* WNbGeSi₃ in No. 99: PET-OMat-S (machine-learned potential) volume 14.6 Å³ per atom
* chromium beryllium boride (Cr₂BeB₆) in No. 191, spin-paired calculation: DFT-r2SCAN volume 7.2 Å³ per atom
* titanium molybdenum aluminum carbide (TiMo₃Al₂C₂) in No. 156: DFT-PBEsol volume 13.1 Å³ per atom
* alpha-AlF₃: DFT-PBEsol volume 11.2 Å³ per atom; vs observed: volume = 10.90 Å³/atom (diffraction)
* perovskite CsCaCl₃: PET-MAD-S 1.6 (machine-learned potential) volume 31.6 Å³ per atom
* intermetallic Ba₅Pt₂Cd in No. 140: DFT-r2SCAN volume 38.0 Å³ per atom
* CaCuSbAs in P4/nmm: DFT-PBEsol volume 21.2 Å³ per atom
* KTh₂Sb₄Te₂ in No. 139: r²SCAN+rVV10 volume 32.2 Å³ per atom
* HfCoSn in P-62m: DFT-r2SCAN volume 17.2 Å³ per atom
* lanthanum iron phosphide (LaFe₂P₂) in No. 139: DFT-PBEsol volume 15.3 Å³ per atom
* Ca3Mg2Cu2As4 in P-3m1: r²SCAN+rVV10 volume 21.0 Å³ per atom
* 2H-LiNbSe2 in P63/mmc: DFT-HSE06 volume 17.9 Å³ per atom